We ran LDA on C2TaTi in R-3m and found that its density of states within about 0.2 eV of the Fermi energy is 0.289 states/eV per atom and its mean Fermi speed is 6.801 10⁵ m/s.
When a (001) slab of O2V(B) (18.5 Å thick) is calculated with revPBE, the density of states within about 0.2 eV of the Fermi energy is 0.421 states/eV per atom, the spin polarization around the Fermi energy is 99.91 % and the largest local spin magnetic moment μ_spin is 1.278 μB.
When a (100) slab of AgTi in P4/nmm (4.3 Å thick) is calculated with r²SCAN, the density of states within about 0.2 eV of the Fermi energy is 1.346 states/eV per atom.
When TlInSSe in P4/mmm is calculated with GGA-PBE, the density of states within about 0.2 eV of the Fermi energy is 0.497 states/eV per atom and the mean Fermi speed is 7.251 10⁵ m/s.
When CY2 in R-3m is calculated with r²SCAN, the density of states within about 0.2 eV of the Fermi energy is 0.772 states/eV per atom, the mean Fermi speed is 2.290 10⁵ m/s, the polarization-averaged intraband plasma energy is 2.307 eV, the in-plane Drude plasma frequency is 2.647 eV, the ω_p ∥ c is 1.400 eV and the directionally averaged resistivity–mean free path product is 21.57 10⁻¹⁶ Ω m².
We ran GGA-PBEsol on Cl2V in Fm-3m and found that its density of states within about 0.2 eV of the Fermi energy is 0.714 states/eV per atom, its mean Fermi speed is 2.062 10⁵ m/s, its spin polarization around the Fermi energy is 100 % and its largest local spin magnetic moment μ_spin is 2.582 μB.
We ran GGA-PBE on a (100) slab of IrLaSi3 in I4mm (6.4 Å thick) and found that its density of states within about 0.2 eV of the Fermi energy is 0.386 states/eV per atom.
We ran GGA-PBEsol on CdO in Fm-3m (+2.4% uniaxial strain along [111], other dimensions held) and found that its density of states within about 0.2 eV of the Fermi energy is 0.047 states/eV per atom, its elastic strain energy is 4.745 meV per atom and its uniaxial stress (tension positive) is 4.839 GPa.
We ran LDA on fcc Rh and found that its density of states within about 0.2 eV of the Fermi energy is 1.219 states/eV per atom, its mean Fermi speed is 6.417 10⁵ m/s, its isotropic shear modulus μ (Hill approximation) is 183.0 GPa, its isotropic Young's modulus in the Voigt–Reuss–Hill (VRH) scheme is 461.0 GPa, its second-order elastic constant C11 is 504.0 GPa and its second-order elastic constant C12 is 228.0 GPa. When Rh (Fm-3m) is measured, the shear modulus is 154.2 GPa, the Young's modulus is 372 GPa (298 K), the C11 is 413 GPa (fcc, 300 K) and the C12 is 194 GPa (single crystal).
We ran GGA-PBEsol on TaW2 in P-3m1 and found that its density of states within about 0.2 eV of the Fermi energy is 0.425 states/eV per atom, its polarization-averaged intraband plasma energy is 7.401 eV, its in-plane Drude plasma frequency is 7.375 eV, its ω_p ∥ c is 7.451 eV, its directionally averaged resistivity–mean free path product is 8.588 10⁻¹⁶ Ω m² and its in-plane ρλ product is 8.688 10⁻¹⁶ Ω m².
When Ag2CuSn in Pmm2 (biaxially strained by +3% in the (010) plane) is calculated with PBE+D3, the density of states within about 0.2 eV of the Fermi energy is 0.278 states/eV per atom and the average of the two in-plane principal stresses (tension taken as positive) is 3.579 GPa.
We ran PW91 on D022 Al3V in I4/mmm ((001) in-plane biaxial strain of +3%, no out-of-plane cell relaxation) (remark: doubtful) and found that its density of states within about 0.2 eV of the Fermi energy is 0.231 states/eV per atom.
We ran r²SCAN on MgZn in R-3m (at 5 gigapascals) and found that its density of states within about 0.2 eV of the Fermi energy is 0.332 states/eV per atom, its mean Fermi speed is 12.44 10⁵ m/s and its ΔH relative to the CsCl structure type is 121.9 meV per atom.
We ran GGA-PBE on Ag6AlBi in Pmm2 and found that its density of states within about 0.2 eV of the Fermi energy is 0.289 states/eV per atom.
We ran GGA-PBEsol on C3NbTa2 in I4/mmm and found that its density of states within about 0.2 eV of the Fermi energy is 0.281 states/eV per atom, its isotropic shear modulus μ (Hill approximation) is 237.8 GPa, its isotropic Young's modulus in the Voigt–Reuss–Hill (VRH) scheme is 577.3 GPa, its second-order elastic constant C11 is 643.3 GPa, its second-order elastic constant C12 is 258.9 GPa and its second-order elastic constant C13 is 112.2 GPa.
We ran GGA-PBEsol on alpha-Sn in Fd-3m and found that its density of states within about 0.2 eV of the Fermi energy is 0.068 states/eV per atom, its isotropic shear modulus μ (Hill approximation) is 21.77 GPa, its isotropic Young's modulus in the Voigt–Reuss–Hill (VRH) scheme is 55.72 GPa, its second-order elastic constant C11 is 62.62 GPa, its second-order elastic constant C12 is 31.97 GPa and its second-order elastic constant C44 is 27.54 GPa. In the lab, it shows a C11 of 69 GPa (inelastic neutron scattering), a C12 of 29 GPa (diamond) and a C44 of 32 GPa (inelastic neutron scattering data). In the lab, Sn (I41/amd) shows a Young's modulus of 50 GPa. In the lab, Sn (body-centred tetragonal, I41/amd) shows a shear modulus of 19 GPa.
When Be in P63/mmc is calculated with GGA-PBE, the density of states within about 0.2 eV of the Fermi energy is 0.060 states/eV per atom, the polarization-averaged intraband plasma energy is 5.686 eV, the in-plane Drude plasma frequency is 6.079 eV, the ω_p ∥ c is 4.806 eV, the directionally averaged resistivity–mean free path product is 19.21 10⁻¹⁶ Ω m² and the in-plane ρλ product is 17.25 10⁻¹⁶ Ω m².
When C15 V2Zr (at the lattice parameters of ZrMo2) is calculated with GGA-PBE, the density of states within about 0.2 eV of the Fermi energy is 2.674 states/eV per atom.
We ran rev-vdW-DF2 on NZr in Fm-3m (at the lattice parameters of TiN) and found that its density of states within about 0.2 eV of the Fermi energy is 0.261 states/eV per atom, its mean Fermi speed is 12.13 10⁵ m/s, its polarization-averaged intraband plasma energy is 10.38 eV and its directionally averaged resistivity–mean free path product is 5.679 10⁻¹⁶ Ω m².
We ran GGA-PBEsol on Sr in Im-3m and found that its density of states within about 0.2 eV of the Fermi energy is 1.129 states/eV per atom, its mean Fermi speed is 2.858 10⁵ m/s, its polarization-averaged intraband plasma energy is 2.555 eV and its directionally averaged resistivity–mean free path product is 30.85 10⁻¹⁶ Ω m².
When BaCd in Pm-3m is calculated with rSCAN, the density of states within about 0.2 eV of the Fermi energy is 0.733 states/eV per atom and the mean Fermi speed is 6.255 10⁵ m/s.
We ran GGA-PBEsol on FeMnTe2 in P-3m1 (biaxially strained by +0.5% in the (0001) plane) and found that its density of states within about 0.2 eV of the Fermi energy is 0.563 states/eV per atom, its spin polarization around the Fermi energy is 12.30 %, its largest local spin magnetic moment μ_spin is 3.430 μB, its elastic strain energy is 0.379 meV per atom and its average of the two in-plane principal stresses (tension taken as positive) is 0.795 GPa.
When fluorite-type PtSn2 is calculated with PBEsol+SOC, the density of states within about 0.2 eV of the Fermi energy is 0.344 states/eV per atom and the mean Fermi speed is 8.300 10⁵ m/s.
When AlB2-type B2Y in P6/mmm (at 6 gigapascals) is calculated with r²SCAN, the density of states within about 0.2 eV of the Fermi energy is 0.283 states/eV per atom, the mean Fermi speed is 6.529 10⁵ m/s, the polarization-averaged intraband plasma energy is 5.300 eV, the in-plane Drude plasma frequency is 5.518 eV, the ω_p ∥ c is 4.837 eV and the directionally averaged resistivity–mean free path product is 11.88 10⁻¹⁶ Ω m².